DFT results

r2SCAN+rVV10 predicts that ordered Hf<sub>0.5</sub>Zr<sub>0.5</sub>OS (R-3m) has a density of 6.09 g/cm³, an energy above competing phases of 67 meV/atom and a cohesive energy of 6.87 eV/atom.
PBEsol, at 300 K with vibrations predicts that Lu2Ni2Zn15 (R-3m) has a volume at 300 K with vibrations by PBEsol of 14.76 Å³ per atom.
r2SCAN+U gives CuCrVO<sub>5</sub> (C2/c) a density of 4.47 g/cm³ and an energy above competing phases of 30 meV/atom.
r2SCAN gives BaGaSbO (R3m) a mean mass of the heavier carrier of 0.43 mₑ.
r2SCAN gives Rb<sub>3</sub>V<sub>3</sub>O<sub>6</sub>(BO<sub>3</sub>)<sub>2</sub> (P31m) a volume of 14 Å³/atom.
When unstrained ZnO (hexagonal, P63mc) is measured, the band gap is 3.3 eV. PW91 predicts that wurtzite ZnO (P63mc) (-1.5% biaxial strain in the (0001) plane, other dimensions held) has a calculated smallest direct gap of 0.772 eV.
HSE06 predicts that ordered AlP<sub>0.5</sub>As<sub>0.5</sub> (R3m) has a calculated smallest direct gap of 3.007 eV.
r2SCAN+rVV10, from the optical spectrum predicts that Tl3Ag2Te6 (I4/mmm) has a plasma energy of the free electrons of 5.56 eV.
PBEsol+DMFT at 600 K with a fixed double counting gives GeV<sub>5</sub>O<sub>12</sub> (Cmmm) (double counting: fixed, kelvin: 600) a magnetic ions' share of the states at the poorer edge of the gap by DMFT, taken as 0 if there is no gap or a wide band sets it of 0.0 %.
r2SCAN gives Mg<sub>2</sub>RuH<sub>2</sub> (I4/mmm) a volume of 11 Å³/atom.
r2SCAN predicts that AcCo<sub>2</sub>As<sub>2</sub> (I4/mmm) has a density of 8.86 g/cm³, a cohesive energy of 4.45 eV/atom and a states at Fermi level of 0.682 per eV per atom.
G0W0 from r2SCAN predicts that Ra2SrTeO6 (Fm-3m) (start: r²SCAN) has a least direct gap by G0W0 from r2SCAN of 5.65 eV and an excess of the least direct gap over the band gap by G0W0 from r2SCAN of 0.01 eV.
Measurements on PbClF (P4/nmm) find a band gap of 5.2 eV (single crystal, reflection spectroscopy). HSE06 predicts that PbClF (F-43m) has a calculated least direct gap of 5.23 eV.
PBEsol predicts that Na<sub>2</sub>F (P-3m1) has a density of states within about 0.2 eV of the Fermi level of 0.160 states/eV per atom, a mean Fermi velocity of 8.179 10⁵ m/s, a Drude plasma energy (mean over directions) of 3.838 eV, a Drude plasma energy (in the basal plane) of 4.659 eV, a Drude plasma energy (along c) of 0.880 eV and a resistivity times mean free path, ρλ (mean over directions) of 28.19 10⁻¹⁶ Ω m².
r2SCAN+rVV10 predicts that KNaTiO<sub>3</sub> (Cmcm) has a volume of 14 Å³/atom.
r2SCAN+D4 gives LaO(NO<sub>3</sub>) (Pmmn) a density of 4.70 g/cm³.
r2SCAN predicts that BaSc<sub>4</sub>Au<sub>3</sub>In (P4/nmm) has a net magnetic moment of 0.0 μB/atom.
PBEsol gives ordered Mg<sub>0.5</sub>Zn<sub>0.5</sub>Se (P3m1) (ε<sub>biax</sub> = -1% in the (0001) plane) a calculated smallest direct gap of 1.599 eV.
r2SCAN gives Gd<sub>4</sub>CBi<sub>2</sub> (I4/mmm) a largest atomic moment of 7.13 μB, a magnetisation of 1.81 T, a size of the spin polarisation at Fermi level of 89 % and a lead of parallel spins over the best other order of 18 meV per magnetic atom.
r2SCAN predicts that NaTlAg2Cl4 (Pmmm) (remark: without LO-TO splitting) has a highest zone-center phonon frequency of 230 cm-1.
r2SCAN predicts that RbCrVF<sub>6</sub> (Imma) has a states at Fermi level of 0.308 per eV per atom.
r2SCAN gives CeNb<sub>3</sub>O<sub>9</sub> (Ima2) a density of 5.14 g/cm³, an energy above competing phases of 44 meV/atom, a cohesive energy of 6.83 eV/atom and a states at Fermi level of 0.14 per eV per atom.
r2SCAN predicts that Li2SrPb (Fm-3m) has a density of 5.39 g/cm³, an energy above competing phases of 14 meV/atom, a cohesive energy of 2.45 eV/atom and a states at Fermi level of 0.04 per eV per atom.
Experimentally, unstrained Re (P63/mmc) has an electron–phonon coupling constant of 0.46 (by McMillan's formula, McMillan formula from Tc and Debye temperature). PBEsol predicts that hcp Re (P63/mmc) (-3% biaxial strain in the (10-10) plane) has a lowest optical phonon at the zone centre (negative if imaginary) of 121.1 cm⁻¹, an electron-phonon coupling constant λ of 0.795 and an electrons' mean free path at 300 K of 4.263 nm.
phonons alone in r2SCAN, at 300 K predicts that Lu<sub>2</sub>IrPd (I4/mmm) has a mean free path of electrons at 300 K in r2SCAN of 21.6 nm.
In the lab, LiZnAs (zincblende, F-43m) at ambient pressure shows a density of 4.58 g/cm³. In the lab, LiZnAs (C1, F-43m) at ambient pressure shows a = 5.94 Å. PBEsol gives half-Heusler LiZnAs (F-43m) (at a pressure of 16 GPa) a lattice constant a of 5.550 Å, a density of 5.722 g/cm³, a mean distance to the nearest neighbour of 2.403 Å, a shortest distance from Zn to its first shell of neighbours of 2.403 Å, a longest distance from Zn to its first shell of neighbours of 2.403 Å and a change in volume of -16.26 %.
In the lab, NaVO3 (C2/c) shows a band gap of 3.1 eV (powder, 295 K, diffuse reflectance). DD-r2SCANH predicts that alpha-NaVO3 (C2/c) has a calculated band gap of 6.5 eV.
PET-OMat, quasi-harmonic to first order (on a structure that the potential relaxed and DFT didn't) gives LiHo<sub>2</sub>In (Fm-3m) a mean linear thermal expansion at 300 K by a learned potential of 12.4 10⁻⁶/K, a mean linear thermal expansion from 300 to 1000 K by a learned potential of 12.8 10⁻⁶/K, a mean Grüneisen parameter at 300 K by a learned potential of 1.12, a thermal expansion along a at 300 K by a learned potential of 12.4 10⁻⁶/K, a thermal expansion along b at 300 K by a learned potential of 12.4 10⁻⁶/K and a thermal expansion along c at 300 K by a learned potential of 12.4 10⁻⁶/K.
r2SCAN+rVV10 predicts that BaTaO<sub>2</sub>F<sub>3</sub> (P4/nmm) has a calculated least direct gap of 3.54 eV.
r2SCAN predicts that RbNaCd<sub>3</sub>O<sub>4</sub> (Cm) has a formation energy of -1.3 eV/atom.
PBEsol gives Er<sub>3</sub>AuGeS<sub>7</sub> (P6<sub>3</sub>) a least principal strain coefficient in a field along the polar axis of -9.1 pC/N, a largest coupling of a shear thickness vibration of 10.2 %, a largest transverse coefficient e31,f of a clamped film of 1.12 C/m² and a largest harvesting figure e31,f²/ε of 6.8 GPa.
PBE gives Li2ReN3 (Cmc21) a volume of 13 Å³/atom.